DFT results

## PtAl (space group #166)
GGA-PBEsol results
lowest optical phonon at the zone centre (negative if imaginary): 165.8 cm⁻¹
resistivity from phonons at 300 K (in the basal plane): 6.703 μΩ cm
resistivity from phonons at 300 K (along c): 3.441 μΩ cm
electron-phonon coupling constant λ: 0.240
electrons' mean free path at 300 K: 22.58 nm
lab value: PtAl (cubic chiral B20 (FeSi type), P213): resistivity 51 μΩ cm (single crystal, 300 K, electrical transport)

## RbGdTe<sub>4</sub> (space group #125)
GGA-PBE results
density: 5.66 g/cm³
energy above competing phases: -4 meV/atom
cohesive energy: 3.31 eV/atom

## α-lithium metaaluminate (space group #166), (11-20) surface plane, 5.7 Å slab
GGA-PBEsol results
computed band gap: 3.51 eV

## Mg2TiNbSn2 (space group P-4m2)
r²SCAN results
net moment: 0.00 μB/atom

## antifluorite Li2S (space group Fm-3m)
GGA-PBEsol results
bulk modulus: 42 GPa
lab value: bulk modulus 52 GPa

## KHgSbS<sub>3</sub> (space group #14)
r2SCAN+rVV10 results
energy of formation: -0.62 eV/atom

## ordered In<sub>0.5</sub>Al<sub>0.5</sub>N (space group #26)
GGA-PBE results
mean electron mass: 0.19 m_e

## Na<sub>2</sub>BaTi<sub>2</sub>N<sub>4</sub> (space group #142)
r2SCAN with independent particles and HSE06's gap results
electronic permittivity by independent particles: 5.59
Abbe number: 10.7
spread of the onset of absorption between polarisations: 0.06 eV
limiting solar efficiency of a film 500 nm thick: 4.5 %
absorption coefficient at 589 nm: 0.00 per μm

## HfTaC<sub>2</sub> (space group #123)
r²SCAN results
density of states within about 0.2 eV of the Fermi level: 0.253 states/eV per atom
mean Fermi velocity: 8.451 10⁵ m/s
shear modulus (Hill average): 220.6 GPa
Young's modulus (Hill average): 528.2 GPa
elastic constant C11: 570.2 GPa
elastic constant C12: 173.6 GPa
lab value: HfTaC2 (alloy, Fm-3m): Young's modulus 549 GPa (95.7% dense)

## Sr<sub>2</sub>NiIrO<sub>5</sub> (space group #123), ISPIN = 1
r²SCAN results
density: 7.30 g/cm³
cohesive energy: 5.12 eV/atom
states at Fermi level: 0.48 per eV per atom

## IrAsSe (space group P213)
GGA-PBEsol results
bulk modulus: 175 GPa

## ordered CdS<sub>0.5</sub>Se<sub>0.5</sub> (space group #115), under biaxial strain of -2.4% in the (001) plane
RPBE results
computed smallest direct gap: 0.935 eV

## CsPdTe (space group #14), (100) surface plane
r2SCAN+rVV10 results
surface ionization energy: 2.35 eV

## Cs<sub>3</sub>AgCl<sub>4</sub> (space group #217)
HSE results
computed least direct gap: 5.06 eV

## KRu<sub>2</sub>As<sub>2</sub> (space group #139)
GGA-PBEsol results
phonon-limited resistivity at 300 K along the best direction: 14.30 μΩ cm
ratio of the highest to the lowest resistivity by direction: 4.10
phonon-limited resistivity at 77 K by Ziman's formula: 3.05 μΩ cm
rise of the phonon-limited resistivity with temperature at 300 K: 0.37 % per K
Drude lifetime of the electrons at 300 K: 20.3 fs
plasma energy in PBEsol: 3.55 eV

## ordered In<sub>0.5</sub>Ga<sub>0.5</sub>S, ultrathin sheet
HSE results
remark: doubtful
electron affinity: 4.12 eV